Calculated properties

Compound  Symmetry  Case  Functional  Remark  Result  observed
TiW₃  P4/mmm  -  r²SCAN  -  λep 0.48; proportion of the total e-ph coupling strength λ carried by the three lowest-lying branches 41 %; superconducting critical temperature Tc 0.91 K; anisotropic superconducting transition temperature 1.0 K; critical temperature Tc estimated with McMillan's equation 1.1 K; superconducting transition temperature from the Allen–Dynes formula 1.1 K  -
AlB2P3  Pmm2  neutral P vacancy (next to 4 B), 48-atom cell, from the pure elements  rSCAN  doubtful: it includes the strain energy of another functional's geometry  formation energy E_f 5.06 eV  -
half-Heusler LiZnAs  -  -  r²SCAN  -  electron effective mass mn* (density of states) 0.093 mₑ; effective density of states at the conduction band edge at 300 K 7.1e+17 cm^-3; energy offset of the second conduction band from the first 2.27 eV; effective mass of holes 0.35 mₑ; density of states effective mass of holes 1.2 mₑ; effective density of states at the valence band edge at 300 K 3.4e+19 cm^-3  -
ordered Sn₀.₀₆₂₅Ge₀.₅₆₂₅Si₀.₃₇₅  F4̄3m  -  r²SCAN  -  net magnetization 0.00 μ_B/atom  -
YPtZn3  P21/m  -  r²SCAN  -  lightness in the CIE L*a*b* color space 83; a* value 0.00; b* coordinate in CIELAB colour space 6; chroma in the CIE L*a*b* colour space 6  -
Ti₂Ni₂InBi  I4̄2d  -  r2SCAN shifted to the HSE06 gap + spin-orbit coupling  -  n⊥c (λ = 589 nm) 4.52; n (E ∥ c, λ = 589 nm) 4.36  -
NbIrSi  Pnma  -  r²SCAN  -  bulk modulus B0 263 GPa  -
CsRb₅BaSi₈O₂₀  Pm  -  HSE06  -  computed band gap Eg 5.94 eV  -
Cu₂BeGeSe₄  I4̄2m  (001) facet, terminated by a half layer of Cu over 2 Se  r²SCAN  -  mean of the two principal surface stresses (tension positive) -0.3 N/m  -
DyIBr₂  C2/m  -  r2SCAN+rVV10 shifted to the HSE06 gap  -  RI at 589 nm (27° from the c axis) 1.96; refractive index at 589 nm in a direction 44° from the a axis 2.02; nb(589 nm) 2.04  -
O1-CoO2  P-3m1  -  r2SCAN+U+rVV10  -  elastic shear modulus 43.9 GPa; E-modulus 111 GPa; Poisson's ratio (μ) 0.26; volumetric mass density 5.11 g/cm³; B 43.6 GPa; universal anisotropy index A^U 12  -
La₂CoAg  P2₁/m  (010) facet, film thickness 11.1 Å  LDA  -  N(E) within ~0.2 eV of EF 0.935 states/eV per atom  -
KCaCuCl₄  P2₁/m  -  r2SCAN+rVV10  -  computed band gap Eg 3.15 eV  -
Eu₂ZnGe₂OS₆  P4̄2₁m  structure relaxed at the r²SCAN level  HISS  -  computed band gap Eg 2.59 eV  band gap 2.35 eV (powder, diffuse reflectance)
KPu2Cl7  Cmmm  -  r2SCAN+U  -  distance to the convex hull 58 meV atom⁻¹; volumetric mass density 3.91 g/cm³  -
KSrBi  P6₃/mmc  (101̄0) facet, film thickness 10.2 Å  r2SCAN+D3(BJ)-ATM+SOC  doubtful: it includes the strain energy of another functional's geometry  γ_surf 0.88 J m⁻²  -
MnTi₂Te₄  C2/m  -  r²SCAN  -  absolute local spin moment on Mn including SOC 4.30 μ_B; absolute local spin moment on Ti including SOC 0.74 μ_B; net μ_spin (SOC) 2.87 μB per formula unit  -
La₂ScVO₆  P2₁/c  -  r2SCAN+U  -  max. atomic-sphere spin moment ms 1.50 μ_B; average spin splitting within 1 eV below the valence band maximum 0.012 eV; average spin splitting in the lowest 1 eV of unoccupied states 0.003 eV; energy of the lowest competing magnetic order relative to the lowest altermagnetic order 2.5 meV per magnetic atom  -
SrWON2  P1  -  r²SCAN  -  elastic constant C11 329 GPa; elastic constant C12 104 GPa; elastic constant C13 82.9 GPa; elastic constant C22 282 GPa; elastic constant C23 72.1 GPa; elastic constant C33 282 GPa  -
Mo₃MnIn₂C₂  P3m1  -  GGA-PBEsol  -  formation enthalpy -0.07 eV atom⁻¹  -
Ag2CdSiS2Se2  Fmm2  -  PET-OMAD-S (machine-learned potential)  without LO-TO splitting  highest-frequency Γ mode without LO–TO splitting 460 cm^-1  -
NaRhZrO4  Imma  Rh on Na's site  r2SCAN with HSE06 band edges  further charges may be stable  (0/+) charge transition level above the VBM 1.59 eV; (0/+) charge transition level below the CBM 1.49 eV; (-/0) charge transition level above the VBM 1.98 eV; (-/0) charge transition level below the CBM 1.10 eV; (2-/-) charge transition level above the VBM 2.18 eV; (2-/-) charge transition level below the CBM 0.90 eV  -
CsLuAgTe₃  Cmcm  -  r2SCAN+rVV10  -  N(EF) 0.38 per eV per atom  -
LiAgCu₄Ga₂S₈  Amm2  -  optPBE-vdW  -  N(E) within ~0.4 eV of EF 0.686 states/eV per atom  -
Hf₆ON  R3̄  -  r²SCAN  -  N(EF) 0.36 per eV per atom  -
ordered BeTe₀.₇₅Se₀.₂₅  P4̄m2  positive charge carriers (holes)  r2SCAN + spin-orbit coupling  -  largest ratio of power factor to scattering time at 300 K with a thermopower of at least 100 μV/K in magnitude 5.1 ×10¹⁰ W/(m K² s)  -
CeCoGe₃  I4mm  Zr_Ce, 1 in every 5 substituted  r²SCAN  -  N(E) within ~0.4 eV of EF 1.577 states/eV per atom  -
Ta₃Nb₂In  C2/m  -  r²SCAN  -  lightness in the CIE L*a*b* color space 79; a* value 1; b* coordinate in CIELAB colour space 7; chroma in the CIE L*a*b* colour space 7  -
Na3LiBr4  Cmmm  -  r2SCAN+rVV10  -  distance to the convex hull 11 meV atom⁻¹; cohesive energy (E_coh) 3.14 eV atom⁻¹; volumetric mass density 3.38 g/cm³  -
SnNS  P2₁/c  -  r2SCAN+rVV10  -  electron effective mass m* 0.29 mₑ  -
Tl₃Cr₂HfS₆  C2/m  -  r²SCAN  -  plasma energy 2.77 eV; vF,rms 5.80 ×10⁵ m/s; ρ·λ 39.4 ×10⁻¹⁶ Ω m²; plasma frequency along the direction where it is lowest 0.77 eV; maximum plasma energy ħω_p 3.43 eV; electrical resistivity times electron mean free path (ρ·λ) for transport along the best axis 26.6 ×10⁻¹⁶ Ω m²  -
FrAuS  Cmcm  -  MS1  -  formation enthalpy -0.79 eV atom⁻¹  -